First-principles data

When the indium gallium nitride InGa2N3 in Cm, No. 8 is calculated with r²SCAN+rVV10, the theoretical density is 6.50 g cm⁻³, the energy above the convex hull of competing phases is 64 meV atom⁻¹ and the E_coh is 4.31 eV/atom.
When the Ca-Pt-Sn compound Ca3PtSn3 in C2/m, No. 12 is calculated with DFT (r2SCAN), the ΔEf is -0.86 eV/atom.
We ran r²SCAN+U on Cu4BrCl5 in Pmmn and found that its theoretical density is 4.00 g cm⁻³.
We ran r²SCAN+rVV10 with HSE06 band edges on trigonal MgBr2 (0001) deposited on tetragonal PbTiO3 (100) and found that its hole barrier from MgBr2 into PbTiO3 is -2.09 eV and its electron barrier from PbTiO3 into MgBr2 is 0.512 eV.
We ran r²SCAN+rVV10 with HSE06 band edges on monoclinic TiS3 (001) deposited on tetragonal MgF2 (100) and found that its hole barrier from TiS3 into MgF2 is 5.86 eV and its electron barrier from MgF2 into TiS3 is -2.69 eV.
When the (001) surface of Au6CuIn2 in P42/mnm (8.0 Å film) is calculated with hybrid DFT (HSE06), the calculated Eg is 0.00 eV.
When KAuGeS3 in P21/c is calculated with r²SCAN+rVV10, the electron effective mass perpendicular to the bc plane is 1.5 mₑ, the electron effective mass along b is 1.8 mₑ and the me* along c is 2.6 mₑ.
When a freestanding sheet of tantalum molybdenum sulfide Ta2Mo3S10 in Cm, No. 8 (thickness 1 layer) is calculated with r²SCAN+D3(BJ), the energy of cleavage is 0.48 J m-2.
When the hafnium zirconium carbide Hf2Zr2C3 in C2/m, No. 12 is calculated with DFT (r2SCAN), the average Bader volume per Hf atom is 16.0 Å^3, the average Bader volume per Zr atom is 13.2 Å^3 and the average Bader volume per C atom is 14.7 Å^3.
We ran r²SCAN+rVV10 on the (110) surface of La3Se4 in I-43d (ending in Se over La) and found that its work function Φ is 3.08 eV.
We ran G0W0 from r²SCAN on the strontium hafnium tantalum oxide Sr2HfTaO6 in P21/c, No. 14 (start: r²SCAN) and found that its G0W0 quasiparticle weight at the Fermi level (r2SCAN starting point) is 0.61, its G0W0/r2SCAN relative band narrowing at EF is 7 % and its r2SCAN+G0W0 occupied QP bandwidth is 0.71 eV.
When the Ca-Ni-Pd compound Ca2NiPd in Fm-3m, No. 225 is calculated with PET-OMat-S (machine-learned potential) (remark: without LO-TO splitting), the highest optical phonon frequency at Γ is 213 cm-1.
When the yttrium indium selenide Y2InSe in Cmcm, No. 63 is calculated with r²SCAN+rVV10, the ΔEf is -1.35 eV/atom.
When cerium replacing indium in luzonite-type In0.25Ga0.75N (in equilibrium with the competing phases the host would decompose into) is calculated with r²SCAN with HSE06 band edges (remark: further charges may be stable), the defect formation energy at mid-gap is 1.18 eV.
We ran DFT (r2SCAN) on a L21 AlHfPd2(110) slab (terminated by AlHfPd2 over AlHfPd2) and found that its scalar surface stress ½ Tr f (positive if tensile) is 3.6 N/m.
We ran SevenNet-l3i5 (machine-learned potential) on the calcium zinc selenide Ca4ZnSe5 in I-4m2, No. 119 and found that its volume is 33.0 A^3/atom.
When InAlGa2As4 in Amm2 is calculated with PET-OMAD-S (machine-learned potential), the ΔEf is -0.29 eV/atom.
When the tantalum cobalt boride Ta2Co6B in Fm-3m, No. 225 is calculated with DFT (PBEsol), the average linear CTE at 300 K from full quasi-harmonic PBEsol calculations is 7.7 ppm/°C and the proportion of the positive thermal expansion contribution cancelled by negative-Grüneisen phonons at 300 K in PBEsol is 0.00 %.
When W3Nb on an a-ZrO2 substrate is calculated with r²SCAN with HSE06 band edges (remark: a learned potential made the glass; doubtful), the hole barrier height is 3.874 eV.
When MgIn3Ga2 in C2/m is calculated with DFT (r2SCAN), the CIE L* is 93, the a* is 0.00, the b* coordinate in CIELAB colour space is -1 and the C*ab is 1.
We ran r²SCAN+rVV10 on InTe in C2/m and found that its hole effective mass at 12° from [10−1] is 0.12 mₑ, its effective hole mass parallel to b is 0.33 mₑ and its effective hole mass along a direction tilted 31° from the normal to the a–b plane is 1.4 mₑ. In the lab, InTe (I4/mcm) shows a hole mass of 0.2 m_e (in the basal plane, ARPES).
When ZrAl3-type Pd3In in I4/mmm is calculated with optB88-vdW, the calculated Eg is 0.00 eV.
When the Zr-Pd-Zn compound Zr2PdZn6 in P-3m1, No. 164 is calculated with DFT (r2SCAN), the mean Bader charge on zirconium atoms is 1.43 e, the mean Bader charge on palladium atoms is -0.94 e and the mean Bader charge on zinc atoms is -0.32 e.
When the rhodium tin germanide Rh5SnGe in P4/mmm, No. 123 is calculated with DFT (r2SCAN), the ε2 at 3 eV excluding the intraband (Drude) term is 14 and the ε2 at 5 eV excluding the intraband (Drude) term is 6.6.
When chlorine replacing oxygen in dolomite CaMgC2O6 in R-3, No. 148 (growth conditions most conducive to defect formation) is calculated with r²SCAN with HSE06 band edges, the defect formation energy at mid-gap is 3.26 eV.
When Pt2ZnSn4 in R-3m is calculated with DFT (r2SCAN), the calculated Eg is 0.00 eV.
We ran r²SCAN+rVV10 on Ge2S4F in C2221 and found that its calculated direct gap Eg^dir is 1.27 eV.
When the iron zinc germanide Fe6ZnGe6 in P6/mmm, No. 191 is calculated with DFT (r2SCAN), the real dielectric function ε1(633 nm) is 0.33 and the imaginary relative permittivity (2nk) at 633 nm is 25.
When MnCrTeO6 in C2/c is calculated with hybrid DFT (HSE06), the largest magnitude of the magnetisation integrated over one Mn-centred atomic sphere is 3.53 μ_B and the largest magnitude of the magnetisation integrated over one Cr-centred atomic sphere is 2.41 μ_B.
When 2H-WSe2 in P63/mmc, No. 194 (shear strain of +1.5% between the [11-20] and [0001] directions) is calculated with HSE06+D3(BJ), the calculated Eg is 1.49 eV. As measured, unstrained WSe2 (2H, P63/mmc) has a band gap of 1.3 eV (time-resolved ARPES).
When Zr6MoZn in I4/mmm is calculated with DFT (r2SCAN), the 4d-projected local density of states at the Fermi level per eV per zirconium atom is 0.77, the 4d-projected local density of states at the Fermi level per eV per molybdenum atom is 0.63 and the 3d-projected local density of states at the Fermi level per eV per zinc atom is 0.008.
When an ordered PbSe0.8Te0.2(010) slab in Immm, No. 71 (slab thickness = 9.3 Å) is calculated with DFT (r2SCAN), the conduction band minimum below the vacuum level is 3.63 eV.